First-principles data

According to DFT-HSE06, Nb3S8W (R3m) has a maximum absolute site-projected moment within Nb spheres of 0.51 Bohr magnetons. At the DFT-HSE06 level, NaO11V6 (Cmc21) shows a maximum absolute site-projected moment within V spheres of 1.50 Bohr magnetons. At the DFT-HSE06 level, F8K6Na (P-31m) shows a maximum absolute site-projected moment within F spheres of 0.13 Bohr magnetons. According to DFT-HSE06, CuF6LiSc (P42nm) has a maximum absolute site-projected moment within Cu spheres of 0.85 Bohr magnetons. At the DFT-HSE06 level, BiFe2GaO6 (C2/c) shows a maximum absolute site-projected moment within Fe spheres of 3.87 Bohr magnetons and a maximum absolute site-projected moment within O spheres of 0.12 Bohr magnetons. According to DFT-HSE06, MnO4Rh (I41md) has a maximum absolute site-projected moment within Rh spheres of 0.49 Bohr magnetons and a maximum absolute site-projected moment within O spheres of 0.15 Bohr magnetons. According to DFT-HSE06, Mn2O9Sr3U (P-3m1) has a maximum absolute site-projected moment within Mn spheres of 3.50 Bohr magnetons and a maximum absolute site-projected moment within U spheres of 0.15 Bohr magnetons. At the DFT-HSE06 level, AgIr2O6 (P-31m) shows a maximum absolute site-projected moment within Ir spheres of 0.80 Bohr magnetons and a maximum absolute site-projected moment within O spheres of 0.32 Bohr magnetons. At the DFT-HSE06 level, MgMnO3 (Pnma) shows a maximum absolute site-projected moment within Mn spheres of 2.58 Bohr magnetons. Experiment gives MgMnO3 (R-3) an ordered moment of 2.527 μB (for Mn, 3 K, powder neutron diffraction).